{"formula": "HfMoSe2Te2", "sg": "P3m1", "xc": "PBEsol+DMFT", "largest screened d-shell local moment in the paramagnetic phase [μ_B]": 0.395, "largest instantaneous d-electron local moment [μ_B]": 1.927, "ratio of the quasiparticle effective mass to the band mass": 1.138}
{"formula": "SrMgSbF (101) surface", "sg": "P4/nmm", "case": "outermost layer Sr, subsurface MgF, from the bulk band edges", "xc": "r²SCAN", "surface electron affinity (EA) [eV]": 1.71}
{"formula": "CsTmCoS3", "sg": "Cmcm", "case": "at 300 K", "xc": "r2SCAN+rVV10", "median group velocity of heat-carrying phonons along the direction of highest thermal conductivity [km s⁻¹]": 1.4, "τ_median of heat carriers along the axis of largest κ [ps]": 11}
{"formula": "La12Mn5C15", "sg": "P-62m", "xc": "r²SCAN", "total magnetic moment per atom [μB per atom]": 0.00}
{"formula": "Si(001)–Sc3Si5 interface, with interfacial Au", "xc": "r²SCAN", "specific interface energy γi [J m-2]": 0.67}
{"formula": "Nb4Mo8IrRh3", "sg": "Cm", "case": "+3% biaxial strain in the (001) plane, other dimensions held", "xc": "r2SCAN+SOC", "calculated band-gap energy [eV]": 0.00}
{"formula": "ScRhPtAu", "sg": "Pmmm", "xc": "r²SCAN", "E_f [eV/atom]": -0.85}
{"formula": "Ti2TaRh3", "sg": "P4/mmm", "xc": "r²SCAN", "bulk modulus [GPa]": 224}
{"formula": "GaRuO4", "sg": "P2_1/c", "xc": "r2SCAN+DMFT at 600 K, paramagnetic", "largest DMFT instantaneous local moment m_inst along the spin quantisation axis [μ_B]": 2.54, "DMFT long-time local moment along one axis in the paramagnetic state, maximum over sites [μ_B]": 2.17, "DMFT-calculated electronic gap of the paramagnet [eV]": 0.0}
{"formula": "Y2NiIn8", "sg": "P4/mmm", "xc": "r²SCAN", "shear modulus μ [GPa]": 30, "modulus of elasticity in tension [GPa]": 79}
{"formula": "LiPrO2", "sg": "P2_1/c", "case": "praseodymium antisite on the lithium site (PrLi)", "xc": "r2SCAN with HSE06 band edges", "remark": "further charges may be stable", "full width at half maximum of the emission band at 300 K for hole capture at charge +1 [eV]": 0.57}
{"formula": "Pd7Ga", "sg": "Fm-3m", "xc": "GGA-PBEsol", "wavenumber of the lowest-lying optical phonon at the Brillouin zone centre (negative if imaginary) [1/cm]": 61.93, "electron-phonon interaction constant lambda": 0.287, "conduction-electron mean free path at 300 K [nm]": 5.712}
{"formula": "α-dibismuth triselenide", "case": "uniaxial [11-20] strain of +2.4%", "xc": "GFN1-xTB (tight binding)", "remark": "without LO-TO splitting", "top zone-centre optical mode [1/cm]": 205, "lab value": "unstrained Bi2Se3 (R-3m): highest zone-centre phonon 174.5 cm⁻¹ (single crystal, Raman scattering)"}
{"formula": "wolframite-structured MgWO4(−111)–Tl(0001) interface", "xc": "r2SCAN+rVV10 with HSE06 band edges", "n-type Schottky barrier [eV]": 0.46}
{"formula": "Ta2NbMo5", "sg": "I4/mmm", "xc": "r²SCAN", "modulus of the niobium nuclear quadrupole coupling e²Qq/h [MHz]": 14.0, "frequency of the uppermost Nb NQR line [MHz]": 2.33}
{"formula": "LuLiO2", "sg": "P6_3/mmc", "xc": "HSE06", "calculated band-gap energy [eV]": 4.53}
{"formula": "Rb3AuBr6", "sg": "Immm", "xc": "r2SCAN+rVV10", "Rb 4p PDOS per atom integrated over occupied states": 6.0, "occupied Rb 4p band centre relative to the VBM [eV]": -9.34, "Au 5d PDOS per atom integrated over occupied states": 9.2, "occupied Au 5d band centre relative to the VBM [eV]": -4.36, "Br 4p PDOS per atom integrated over occupied states": 5.5, "occupied Br 4p band centre relative to the VBM [eV]": -1.49}
{"formula": "aurous chloride", "sg": "I4_1/amd", "xc": "r2SCAN+rVV10", "remark": "without LO-TO splitting", "top zone-centre optical mode [1/cm]": 327}
{"formula": "tetradymite (Bi2Te2S)", "case": "p-type transport", "xc": "r2SCAN+SOC", "remark": "The undoped crystal's own electrons and holes change the coefficient by 10 μV/K or more up to 10¹⁸ per cm³ at 300 K, up to 10¹⁹ at 600 K and up to 10²⁰ at 900 K, and the second set's often at heavier doping and lower temperature too. Those values, of which some even have their sign reversed, hang on the gap, and on giving electrons and holes the same relaxation time. r2SCAN usually makes a gap too narrow. HSE06 gives these bands a gap of 0.18 eV", "thermopower S with 1e+20 carriers/cm³ at 900 K [μV/K]": 245, "thermopower S with 1e+21 carriers/cm³ at 900 K [μV/K]": 129}
{"formula": "Pt4Ni5", "sg": "I4/mmm", "xc": "r²SCAN", "mean atomic volume [A^3/atom]": 12.9}
{"formula": "CsC4O3SF9", "sg": "P2_1", "xc": "r2SCAN and r2SCAN+rVV10", "refractive index nb (E ∥ b)": 1.428, "RI for light linearly polarised in the direction θ = 85° (from z), φ = 180° (from x)": 1.430, "RI for light linearly polarised in the direction θ = 5° (from z), φ = 0° (from x)": 1.441}
{"formula": "orthorhombic perovskite lanthanum scandium oxide", "xc": "r²SCAN", "shear modulus μ [GPa]": 86, "modulus of elasticity in tension [GPa]": 221}
{"formula": "Ag2Sc2ZrS6", "sg": "P-31m", "xc": "r²SCAN", "E_above_hull [meV atom⁻¹]": 19, "E_coh [eV/atom]": 4.91, "crystallographic density Dx [g/cm3]": 4.31}
{"formula": "MnAl2Si (10-10) surface", "sg": "P6_3/mmc", "case": "outermost layer a half layer of Si, subsurface MnAl2", "xc": "r²SCAN", "surface energy [J m-2]": 1.46}
{"formula": "hexagonal YSi2(10-11) grown on orthorhombic Ag5SbS4(010)", "xc": "r2SCAN+rVV10", "remark": "this method failed a lab check: work of separation", "work of separation W_sep [J m-2]": 1.08}
{"formula": "IGZO", "sg": "R3m", "case": "oxygen vacancy (VO), Wyckoff site 3a, (x, y, z) = (0, 0, 0.36), atomic chemical potentials minimizing the defect formation energy", "xc": "r2SCAN with HSE06 band edges", "remark": "further charges may be stable", "E_form (EF at midgap) [eV]": -0.91}
{"formula": "TiRh5Zn2", "sg": "I4/mmm", "xc": "r²SCAN", "reflectance at 450 nm [%]": 68, "reflectance at 550 nm [%]": 67, "reflectance at 633 nm [%]": 66, "reflectance at 650 nm [%]": 66}
{"formula": "KAmO2(CO3)", "sg": "P6_3/mmc", "xc": "r²SCAN", "average electron effective mass [m₀]": 19.00}
{"formula": "face-centered cubic Al(110) grown on anti-ThCr2Si2-type Gd2BiO2(101)", "xc": "r2SCAN+rVV10", "work of separation W_sep [J m-2]": 1.16, "shortest film–substrate distance [Å]": 1.79, "ΔΦ (Al relative to Gd2BiO2) [eV]": 2.11}
{"formula": "Hf3Zr2C2N3", "sg": "R3m", "xc": "GGA-PBEsol", "E_f [eV/atom]": -1.58}
{"formula": "NaSnICl2", "sg": "P2_1/m", "xc": "HSE06", "calculated minimum direct band gap [eV]": 3.58, "calculated fundamental gap including spin–orbit effects [eV]": 3.36, "calculated direct gap Eg,dir with spin-orbit coupling included [eV]": 3.44}
{"formula": "VPt", "sg": "P4/nmm", "case": "at the lattice parameters of VNi", "xc": "MS2", "density of states within about 0.2 eV of the Fermi energy [states/eV per atom]": 0.708, "mean magnitude of the group velocity on the Fermi surface [10⁵ m/s]": 3.782}